crystal  space group  case  theory  cell volume per atom [Å³ per atom]  experiment
aluminum sulfide  P$\bar{3}$m1  -  vdW-DF3-opt2  19.8  -
wolframite-type MgWO4  P2/c  -  r2SCANh  10.8  volume 10.98 Å³/atom (diffraction)
CrMn2C  P21/m  -  r2SCAN meta-GGA  10.5  -
KFe$_{3}$(CO$_{3}$)$_{4}$  C2  -  r2SCAN+U  10.8  -
ZnIn2Se4  R3m  +2% biaxial strain in the (0001) plane  r2SCAN+D3(BJ)  26.7  unstrained ZnIn2Se4 (I-4): volume 26.60 Å³/atom (diffraction)
BaHgSnTe$_{4}$  Ama2  non-spin-polarized  r2SCAN+rVV10  37.6  -
rhodium aluminide  P2$_{1}$3  -  CHGNet 0.3.0 (machine-learned potential)  13.9  -
Zr$_{15}$WSi$_{16}$  Cm  -  r2SCAN meta-GGA  17.4  -
La$_{2}$PSb  R$\bar{3}$m  -  HISS  31.2  -
Cd$_{3}$Zn$_{4}$SSe$_{6}$  Cm  -  Stillinger-Weber (force field)  24.3  -
CaBi$_{2}$SiO$_{6}$  P2$_{1}$/m  -  r2SCAN meta-GGA  14.0  -
Ti6Ni2N  C2/m  -  r2SCAN meta-GGA  14.0  -
NaMgSb  P4/nmm  under uniaxial strain of +2% in the [110] direction  DFT-LDA  25.9  unstrained NaMgSb (P4/nmm): volume 27.57 Å³/atom (diffraction)
double perovskite Sr$_{2}$InTaO$_{6}$  -  -  HSE06 hybrid DFT  13.4  volume 13.35 Å³/atom (diffraction)
SrMg$_{4}$Ag$_{5}$  P4/mmm  -  r2SCAN meta-GGA  20.0  -
LiLa$_{2}$Cr$_{3}$O$_{6}$(CO$_{3}$)$_{2}$  P$\bar{1}$  -  r2SCAN meta-GGA  11.3  -